Computed values

Q: What does r2SCAN give for Pt2Sr13 in P-1, #2?
A: The modulus of rigidity (G) is 8.6 GPa, the elastic modulus (E) is 21.4 GPa, the ν is 0.25, the mass per unit volume is 3.41 g/cm3, the K is 14.2 GPa and the elastic anisotropy (universal index) is 0.67.

Task: estimate the r2SCAN result for CoHfNaS3 in P2_1/m, #11.
Answer: CBM effective mass 1.70 m0

Task: estimate the HISS result for the CGaTi6(11-20) surface in R-3, #148 (11.6 Å thick).
Answer: WF 3.45 eV

Task: estimate the r²SCAN with HSE06 band edges result for Fe incorporated on the Sn sublattice in BeMgP4Sn2 in I-4, #82 (Wyckoff site 2b, x = 0, y = 0, z = 0.5).
Answer: free-to-bound emission linewidth at 300 K (electron capture in charge state 0) 0.25 eV

Q: What does r²SCAN+rVV10 give for 3R-WSe2 in R3m?
A: The centroid of the W-projected phonon DOS is 168 cm^-1 and the centroid of the Se-projected phonon DOS is 201 cm^-1.

Task: estimate the HSE06 result for Cs2Mn3Cl8 in C2/m.
Answer: computed band-gap energy 4.86 eV

Task: estimate the r2SCAN result for Hf2MnNi3 in R-3m, #166.
Answer: mass per unit volume 11.60 g/cm3, average distance from each atom to its closest neighbor 2.588 Å, lattice parameter along the a axis 4.939 Å, cell length c 11.96 Å and mean Ni-site bond distance (CN = 6) 2.463 Å

Q: What does r2SCAN give for Co5Si in Cmmm, #65?
A: The modulus of rigidity (G) is 105 GPa, the elastic modulus (E) is 270 GPa, the ν is 0.29, the mass per unit volume is 8.23 g/cm3, the K is 210 GPa and the elastic anisotropy (universal index) is 1.3.

Task: estimate the HSE06 + spin-orbit coupling result for AgSe4Sn2Y in P2/m, #10.
Answer: intrinsic conductivity normalised by the scattering time τ along the axis of highest σ at 600 K 0.0021 ×10¹⁸ per Ω m s, intrinsic conductivity normalised by the scattering time τ along the axis of highest σ at 900 K 0.082 ×10¹⁸ per Ω m s, electrical conductivity divided by relaxation time (undoped, second-best conducting axis, 600 K) 0.0013 ×10¹⁸ per Ω m s, electrical conductivity divided by relaxation time (undoped, second-best conducting axis, 900 K) 0.055 ×10¹⁸ per Ω m s, undoped electrical conductivity normalised by relaxation time τ (third principal axis, 600 K) 0.00049 ×10¹⁸ per Ω m s and undoped electrical conductivity normalised by relaxation time τ (third principal axis, 900 K) 0.021 ×10¹⁸ per Ω m s

Task: estimate the r2SCAN result for GeIrNi in Pnma, #62.
Answer: total DOS at the Fermi energy calculated with SOC 0.69 per eV per atom

Task: estimate the r2SCAN result for Cu2GaSr2 in Immm, #71.
Answer: imaginary part of the interband dielectric function at 3 eV 5.1 and imaginary part of the interband dielectric function at 5 eV 4.1

Q: What does r2SCAN give for the (031) surface of Sr2Pt8P in Amm2?
A: The surface energy is 1.47 J m⁻².

Q: What does r2SCAN give for GaPt5Si in P4/mmm, #123?
A: The optical absorption per unit volume of a small spherical particle in water between 400 and 700 nm is 11 μm²/μm³ and the optical absorption per unit volume of a small spherical particle in water between 700 and 1350 nm is 3.3 μm²/μm³.

Task: estimate the r2SCAN result for Ni7GeAs2 in I4/mmm (remark: metallic, and in good metals electrons carry most of the heat).
Answer: ratio of bulk to shear moduli (K/G) 2.64, longitudinal sound velocity vL 5.69 km/s, shear sound velocity 2.86 km/s, mean sound velocity vm 3.20 km/s, T_Debye 413 K and minimum lattice thermal conductivity κ_min 1.2 W m⁻¹ K⁻¹

Task: estimate the r2SCAN result for NbNi3 in Pmmn, #59 (-1.6% (010) biaxial strain).
Answer: atomic volume 11.8 Å^3/atom
In experiments on unstrained NbNi3 (Pmmn), the volume is 12.44 Å³/atom (diffraction).

Task: estimate the r2SCAN result for IrSn3S in C2/c.
Answer: energy above the ground-state hull 15 meV per atom, cohesion energy 4.33 eV per atom, mass per unit volume 8.09 g/cm3 and formation energy per atom including spin-orbit coupling -0.351 eV per atom